EuPtGe3 (space group I4mm) by DFT-r2SCAN → rms displacement along one axis at 0 K (Eu) 0.039 Å, rms displacement along one axis at 0 K (Pt) 0.032 Å, rms displacement along one axis at 0 K (Ge) 0.043 Å
YGaH₆ (yttrium gallium hydride) (space group R3̄m, rhombohedral) by SCAN+rVV10 → density of states within about 0.2 eV of the Fermi level 0.072 states/eV per atom
Zr₄RhGa intermetallic (space group I422, tetragonal), (100) face, 16.6 Å thick film by DFT-HSE06 → density of states within about 0.2 eV of the Fermi level 0.649 states/eV per atom
La₂Al₂Ge₃ (lanthanum aluminum germanide) (space group C2/m, monoclinic) by DFT-r2SCAN → mean Bader basin volume (La) 23.6 Å³, mean Bader basin volume (Al) 10.5 Å³, mean Bader basin volume (Ge) 32.9 Å³
liberite (Li₂BeSiO₄), conduction-band electrons by r2SCAN+SOC → Seebeck coefficient at 900 K (doping 1e+18 per cm³) -564 μV/K, Seebeck coefficient at 900 K (doping 1e+19 per cm³) -367 μV/K, Seebeck coefficient at 900 K (doping 1e+20 per cm³) -181 μV/K
Li2CrVO4 (space group P2/m) by r2SCAN+U → volume 8.8 Å³/atom
Ba5In4Te4S7 (space group Imm2) by HSEsol → volume 30.9 Å³/atom; vs lab value: volume 31.43 Å³/atom (293 K, diffraction)
Gd₃ScO₆ (gadolinium scandium oxide) (space group R3̄, rhombohedral) by DFT-r2SCAN → highest phonon frequency 636 cm-1, mean phonon frequency 308 cm-1, Debye temperature of the mean phonon frequency 591 K, widest phonon gap 19 cm-1, zero point energy 57.3 meV/atom, isochoric specific heat at 298 K 0.332 J/(g K)
Cs4Au2PAs (space group Amm2) by optB88-vdW → computed smallest direct gap 0.969 eV
LaSc2Pt2 (space group I4/mmm) by DFT-r2SCAN → electrons per atom (filled shells, La 5d) 2.1, band centre from the Fermi level (filled shells, La 5d) -2.12 eV, electrons per atom (filled shells, La 4f) 0.1, band centre from the Fermi level (filled shells, La 4f) -2.02 eV, electrons per atom (filled shells, Sc 3d) 1.8, band centre from the Fermi level (filled shells, Sc 3d) -2.26 eV
A15 Mo₃Os(310) surface (space group Pm3̄n, cubic) by r2SCAN+rVV10 → work function 4.52 eV
Sc₂RuIrGa₄ intermetallic (space group Amm2, orthorhombic) by DFT-r2SCAN → colour CIELAB (L*) 77, colour CIELAB (a*) 0.00, colour CIELAB (b*) 4, colour CIELAB (C*) 4